{"compound": "NbVO₄", "space_group": "C2/m", "method": "r2SCAN+U", "magnetic moment [μB/atom]": 0.0}
{"compound": "C₃H₃AgN₂O₃S", "space_group": "P2₁/c", "method": "r2SCAN+rVV10 shifted to the HSE06 gap", "direct absorption edge (α = 1 μm⁻¹) [eV]": 5.28, "calculated absorption onset relative to the band gap [eV]": 0.34, "direct-transition absorption coefficient α(589 nm) [per μm]": 0.00, "limiting efficiency of a 0.5-micrometre-thick solar cell based on the direct absorption spectrum [%]": 0.0}
{"compound": "La₄SiO₈", "space_group": "Pnma", "system": "N atom occupying an O lattice site, Wyckoff position 4c at (0.34, 0.25, 0.76)", "method": "r2SCAN with HSE06 band edges", "E(0/+) - E_VBM [eV]": 0.78, "E_CBM - E(0/+) [eV]": 4.92, "E(−/0) - E_VBM [eV]": 1.77, "E_CBM - E(−/0) [eV]": 3.93}
{"compound": "LaMgPd₅P₂", "space_group": "P4/mmm", "method": "DFT (r2SCAN)", "shortest P–P distance [Å]": 2.30, "shortest Pd–P bond length [Å]": 2.42, "shortest Mg–Pd bond length [Å]": 2.80, "shortest Pd–Pd distance [Å]": 2.80, "shortest La–Pd bond length [Å]": 3.16}
{"compound": "KCoUSe₃", "space_group": "Cmcm", "method": "r2SCAN+rVV10 shifted to the HSE06 gap", "n (E ∥ a, λ = 589 nm)": 2.99, "b-axis refractive index at 589 nm": 2.55, "refractive index for 589 nm light polarised parallel to the c-axis": 4.06}
{"compound": "Sr₂Ru₃O₁₀(110) (C2/m) on NaI(100) (Fm3̄m)", "method": "r2SCAN+rVV10", "minimum atom–atom distance between film and substrate [Å]": 2.27, "interfacial dipole shift [eV]": 0.38}
{"compound": "NdIrIn₂", "space_group": "Cmcm", "system": "(1 0 0) facet, top layer NdIrIn₂, then NdIrIn₂", "method": "DFT (r2SCAN)", "isotropic surface stress f (tensile positive) [N/m]": 1.5}
{"compound": "Cs₃CuSn₄", "space_group": "Pmmn", "method": "DFT (r2SCAN)", "shortest Cu–Sn bond length [Å]": 2.67, "shortest Cs–Cu bond length [Å]": 3.81, "shortest Cs–Sn bond length [Å]": 3.87}
{"compound": "W₂B", "space_group": "I4/mcm", "system": "under 3 GPa", "method": "HISS+SOC", "volume [Å³/atom]": 12, "lab value": "W2B (I4/mcm) at ambient pressure: volume 12.26 Å³/atom (diffraction)"}
{"compound": "YMgNi", "space_group": "P6̄2m", "method": "DFT (r2SCAN)", "electric field gradient Vzz at Y [×10²¹ V/m²]": 1.62, "electric field gradient asymmetry η at the yttrium nucleus": 0.20, "electric field gradient Vzz at Mg [×10²¹ V/m²]": 0.49, "electric field gradient asymmetry η at the magnesium nucleus": 0.81, "Mg NQCC (absolute value) [MHz]": 2.35, "highest ν_NQR(Mg) [MHz]": 0.641}
{"compound": "C₁₀H₁₈N₄O₂", "space_group": "P2₁2₁2", "method": "r2SCAN+rVV10", "avg. Bader vol. (C) [Å3]": 7.3, "avg. Bader vol. (H) [Å3]": 5.7, "avg. Bader vol. (O) [Å3]": 18.6, "avg. Bader vol. (N) [Å3]": 12.0}
{"compound": "Cu₃CdFe₄O₁₂", "space_group": "Im3̄", "method": "r2SCAN+U", "real relative permittivity (n² − k²) at 633 nm": 4.4, "imaginary permittivity ε″ at 633 nm": 6.4}
{"compound": "Ca₃Cu₂V₃O₁₂", "space_group": "I4₁/acd", "method": "r2SCAN+U", "Ca 3d PDOS at EF (states/eV/Ca atom)": 0.007, "Cu 3d PDOS at EF (states/eV/Cu atom)": 1.53, "V 3d PDOS at EF (states/eV/V atom)": 0.19, "O 2p PDOS at EF (states/eV/O atom)": 0.058}
{"compound": "NbW₂Mo", "space_group": "F4̄3m", "method": "DFT (r2SCAN)", "real relative permittivity (n² − k²) at 633 nm": -3.8, "imaginary permittivity ε″ at 633 nm": 22}
{"compound": "MgPbSSe", "space_group": "R3m", "method": "PET-OMAD-S (machine-learned potential)", "ΔEf [eV atom⁻¹]": -0.9}
{"compound": "A15 Mo3Si", "space_group": "Pm-3n", "method": "r2SCAN+SOC", "average DOS within approximately ±0.4 eV of the Fermi level [states/eV per atom]": 0.468}
{"compound": "Sc₂PtPd", "space_group": "P4/mmm", "method": "hybrid DFT (HSE06)", "average DOS within approximately ±0.2 eV of the Fermi level [states/eV per atom]": 0.454, "average vF [10⁵ m/s]": 8.396, "Voigt–Reuss–Hill shear modulus [GPa]": 39.85, "E_Hill [GPa]": 108.5, "elastic constant C11 [GPa]": 187.4, "elastic constant C12 [GPa]": 98.34}
{"compound": "FeAs₃O₉", "space_group": "Cc", "method": "r2SCAN+U", "remark": "without LO-TO splitting", "highest-frequency Γ mode without LO–TO splitting [1/cm]": 1006}
{"compound": "Cd3ZnTe4", "space_group": "P-43m", "method": "r2SCAN+rVV10 shifted to the HSE06 gap", "long-wavelength index of refraction": 2.70, "high-frequency relative permittivity": 7.27, "RI at 589 nm": 3.03, "direct absorption edge (α = 1 μm⁻¹) [eV]": 1.74, "calculated absorption onset relative to the band gap [eV]": 0.03, "direct absorption edge (α = 10 μm⁻¹) [eV]": 2.90}
{"compound": "SbSe5", "space_group": "P2/m", "method": "DFT (r2SCAN)", "crystallographic density Dx [g/cm3]": 5.616, "⟨dNN⟩ [Å]": 2.597, "cell parameter a [Å]": 5.408, "lattice parameter b [Å]": 3.877, "unit cell dimension c [Å]": 7.308, "conventional unit cell angle β [°]": 94.61}
{"compound": "V₆O₅F₁₉", "space_group": "Cm", "method": "r2SCAN+U+rVV10", "shortest V–O bond length [Å]": 1.59, "shortest V–F bond length [Å]": 1.73}
{"compound": "Bi₂SnF₈", "space_group": "C2/m", "method": "DFT (r2SCAN)", "electron effective mass [m_e]": 1.20}
{"compound": "SnSiSe₄", "space_group": "P4̄2c", "system": "electrons", "method": "HSE06 + spin-orbit coupling", "Seebeck coefficient α for a doping density of 1e+18/cm³ at 600 K [uV/K]": -400, "Seebeck coefficient α for a doping density of 1e+19/cm³ at 600 K [uV/K]": -218, "Seebeck coefficient α for a doping density of 1e+20/cm³ at 600 K [uV/K]": -93}
{"compound": "Hf2ZrSnS8", "space_group": "C2/m", "method": "r2SCAN+D3(BJ)-ATM+SOC", "calculated direct band gap [eV]": 1.303}